In the gas phase, copper (Cu) has an electron affinity of 1.24 eV as a free atom. Zinc (Zn) has no positive electron affinity: its atomic anion is unbound. The electron affinity of gallium (Ga) is 0.30 eV. The electron affinity of germanium (Ge) is 1.23 eV.